Compound  Space group  Case  Functional  Remark  Result  experiment
InBi  P4/nmm  +2% uniaxial strain along [110], other dimensions held  MACE-MPA-0 (machine-learned potential)  -  energy relative to the unstrained cell 1.585 meV/atom; uniaxial stress, positive in tension 0.805 GPa  -
orthorhombic BrO4Y3  Cmcm  Zr on the Y site, 4c (0, 0.38, 0.25)  r2SCAN with HSE06 band edges  further charges may be stable  unpaired electrons (charge +1) 0.00; unpaired electrons (charge 0) 1  -
tetragonal SbTe4Y5  I4/mmm  -  r2SCAN+rVV10  -  elastic constant (C11) 106 GPa; elastic constant (C12) 62.9 GPa; elastic constant (C13) 46.4 GPa; elastic constant (C33) 76.2 GPa; elastic constant (C44) 18.5 GPa; elastic constant (C66) 80.5 GPa  -
orthorhombic Cd3O4Zn  Cmmm  -  r²SCAN  -  gap slope with pressure 2.7 meV/GPa; calculated gap slope with log volume -0.37 eV; calculated least direct gap slope with log volume -0.40 eV; hydrostatic bulk modulus 140 GPa  -
rhombohedral HfS2Sn  R-3m  -  PET-OMat-S (machine-learned potential)  -  energy of formation -1.13 eV/atom  -
orthorhombic AsO5RbTi  Pna21  -  r2SCANh  -  energy of formation -2.37 eV/atom  -
trigonal Br3I4TeTi3  P3m1  -  r2SCAN+U+rVV10  -  energy above hull 26 meV/atom; density 4.76 g/cm³; formation energy with spin-orbit coupling -1.056 eV/atom  -
monoclinic O4WZn  P2/c  -  HSEsol  -  static permittivity 17.2  static permittivity = 15 (microwave permittivity)